At the r2SCAN+rVV10 level, BaCl4Pb in No. 123 shows a formation energy of -2.2 eV per atom.

According to r2SCAN+rVV10, HfMoS6Ti in No. 146 has a formation energy of -1.4 eV per atom.

At the r²SCAN level, Ga3Mn2Si2 in No. 139 shows a formation energy of 0.0 eV per atom.

According to MS0, TaAsTe in Immm (remark: doubtful: it includes the strain energy of another functional's geometry) has a formation energy of -0.3 eV per atom.

According to r2SCAN+U, LiMnO2 in No. 15 has a formation energy of -2.1 eV per atom. Experimentally, LiMnO2 (Pmmn) has a formation enthalpy of -839.4 kJ/mol, or -2.175 eV/atom (powder, 300 K).

According to r2SCAN+rVV10, a random solid solution of Pb0.257Ge0.743Te in No. 225 (remark: The cell didn't keep the structure that is given, since the atoms of one kind of site moved 0.17 Å together, so its values are those of a distorted form) has a formation energy of -0.1 eV per atom.

At the LDA level, Os2CoGe in F-43m shows a formation energy of 0.5 eV per atom.

According to mBEEF, beta-CCuNS in No. 160 has a formation energy of 0.1 eV per atom.

At the r2SCAN+SOC level, LuZnGa5 in P4/mmm shows a formation energy of -0.2 eV per atom.

According to RPA@r2SCAN, Al4N5Sc in No. 87 has a formation energy of -1.5 eV per atom.

At the r²SCAN level, MgSnTi2 in No. 123 shows a formation energy of -0.2 eV per atom.

At the PET-MAD-S 1.6 (machine-learned potential) level, AgAu4PdSn2 in No. 25 shows a formation energy of -0.1 eV per atom.

At the GGA-PBEsol level, AlNaO6Pb2 in No. 146 shows a formation energy of -1.6 eV per atom.

According to r²SCAN, Co2GaZn2 in No. 127 has a formation energy of 0.0 eV per atom.

According to r²SCAN, AlFe6Ge in No. 123 has a formation energy of 0.0 eV per atom.

At the vdW-DF-C09 level, AgHf3Sb2Zr3 in No. 189 (remark: doubtful: it includes the strain energy of another functional's geometry) shows a formation energy of -0.4 eV per atom.